Ga2Al2P3As (Pm), Pb substituting for Ga (next to 2 As and 2 P), under +3.6% of biaxial strain in the (100) plane ({0001} on the underlying hexagonal axes), 25% Pb by GGA-PBEsol → a-axis lattice constant 6.748 Å, lattice parameter b 4.038 Å, lattice parameter c 6.986 Å, average distance from the dopant site to its 4 nearest neighbors 2.656 Å, relative change in volume per atom 1.453 %
AlNbTiC (P-6m2, No. 187), under biaxial strain of -0.8% in the (0001) plane by r2SCAN meta-GGA → a-axis lattice constant 3.044 Å, lattice parameter c 13.94 Å, calculated density 5.335 g/cm^3, nearest-neighbor distance averaged over all atoms 2.311 Å, distance from niobium to the closest atom in its first coordination shell 2.188 Å, first-shell Nb bond distance (max.) 2.188 Å
bcc lithium, under biaxial strain of -1.5% in the (111) plane by GGA-PBEsol → a-axis lattice constant 3.411 Å, calculated density 0.581 g/cm^3, nearest-neighbor distance averaged over all atoms 2.938 Å, distance from lithium to the closest atom in its first coordination shell 2.938 Å, first-shell Li bond distance (max.) 3.002 Å, relative change in the (111) interplanar spacing 0.931 % [observed: unstrained Li (Im-3m): a = 3.51 Å; unstrained Li (bcc, Im-3m): density 0.533 g/cm³ (293 K)]
YTaO4 (yttrium tantalate) (I-4m2, No. 119) by GGA-PBEsol → a-axis lattice constant 3.987 Å, lattice parameter c 11.01 Å, calculated density 6.333 g/cm^3, nearest-neighbor distance averaged over all atoms 2.011 Å [observed: YTaO4 (phase not stated): density 7.5 g/cm³ (Nb-activated phosphor)]
Zn2CaSb2 (P-3m1, No. 164), under biaxial strain of -2% in the (0001) plane by r2SCAN meta-GGA → a-axis lattice constant 4.352 Å, lattice parameter c 7.554 Å, calculated density 5.553 g/cm^3, nearest-neighbor distance averaged over all atoms 2.761 Å, distance from zinc to the closest atom in its first coordination shell 2.655 Å, first-shell Zn bond distance (max.) 2.786 Å [observed: unstrained Zn2CaSb2 (trigonal CaAl2Si2 type, P-3m1): a = 4.434, c = 7.449 Å (173 K, single crystal x-ray diffraction)]
GeSi15 (Amm2, No. 38) by GGA-PBEsol → a-axis lattice constant 3.861 Å, lattice parameter b 7.722 Å, lattice parameter c 21.77 Å
Hf2TaC2N (P-3m1) by GGA-PBEsol → a-axis lattice constant 3.198 Å, lattice parameter c 7.800 Å, calculated density 13.84 g/cm^3, nearest-neighbor distance averaged over all atoms 2.250 Å
tetragonal potassium bifluoride, under 16 GPa by GGA-PBEsol → a-axis lattice constant 5.224 Å, lattice parameter c 5.948 Å, calculated density 3.195 g/cm^3, nearest-neighbor distance averaged over all atoms 1.464 Å, distance from potassium to the closest atom in its first coordination shell 2.479 Å, first-shell K bond distance (max.) 2.479 Å [observed: KHF2 (tetragonal, I4/mcm) at ambient pressure: a = 5.67, c = 6.81 Å, density 2.37 g/cm³ (298 K)]
vanadium aluminum carbide MAX phase (P63/mmc, No. 194), chlorine-for-carbon substitution, doped with 12.5% chlorine by r2SCAN meta-GGA → a-axis lattice constant 2.925 Å, lattice parameter c 13.14 Å, average distance from the dopant site to its 6 nearest neighbors 2.171 Å, relative change in volume per atom 2.829 %
Ca3BN3 (P4/mmm, No. 123) by GGA-PBEsol → a-axis lattice constant 3.519 Å, lattice parameter c 8.060 Å, calculated density 2.879 g/cm^3, nearest-neighbor distance averaged over all atoms 1.893 Å, distance from nitrogen to the closest atom in its first coordination shell 1.353 Å, first-shell N bond distance (max.) 2.488 Å [observed: a = 3.549, c = 8.214 Å (diffraction)]
Sr2ScReO6 (Fm-3m) by GGA-PBEsol → a-axis lattice constant 7.972 Å, calculated density 6.587 g/cm^3, nearest-neighbor distance averaged over all atoms 2.122 Å, Sr–neighbour distance averaged over the 12 closest atoms 2.819 Å
InSc5N6 (Cmmm, No. 65) by GGA-PBE → a-axis lattice constant 4.552 Å, lattice parameter b 13.67 Å, lattice parameter c 4.551 Å
AlN (aluminum nitride), under 6 GPa by GGA-PBEsol → a-axis lattice constant 3.088 Å, lattice parameter c 4.935 Å, calculated density 3.340 g/cm^3, nearest-neighbor distance averaged over all atoms 1.875 Å, distance from aluminum to the closest atom in its first coordination shell 1.875 Å, first-shell Al bond distance (max.) 1.887 Å [observed: AlN (P63mc) at ambient pressure: density 3.255 g/cm³ (ceramic, 98-99.8% purity); AlN (wurtzite, P63mc) at ambient pressure: a = 3.112, c = 4.981 Å]
PbFBr (P4/nmm) by GGA-PBEsol → a-axis lattice constant 4.142 Å, lattice parameter c 7.548 Å [observed: a = 4.19, c = 7.61 Å (E0_1 type)]
zinc-blende boron phosphide, uniaxial strain ε = -1% along [111] by GGA-PBEsol → a-axis lattice constant 4.506 Å, calculated density 3.034 g/cm^3, nearest-neighbor distance averaged over all atoms 1.942 Å, distance from boron to the closest atom in its first coordination shell 1.942 Å, first-shell B bond distance (max.) 1.954 Å, average Poisson strain 0.097 % [observed: unstrained BP (cubic, F-43m): density 2.9 g/cm³ (298 K); unstrained BP (sphalerite, F-43m): a = 4.538 Å (298 K, low-temperature form)]
HgLi2GeO4 (C2221, No. 20), uniaxial strain ε = -1.5% along [010] by GGA-PBEsol → a-axis lattice constant 7.559 Å, lattice parameter b 8.139 Å, lattice parameter c 6.520 Å, calculated density 5.813 g/cm^3, nearest-neighbor distance averaged over all atoms 1.869 Å, distance from mercury to the closest atom in its first coordination shell 2.190 Å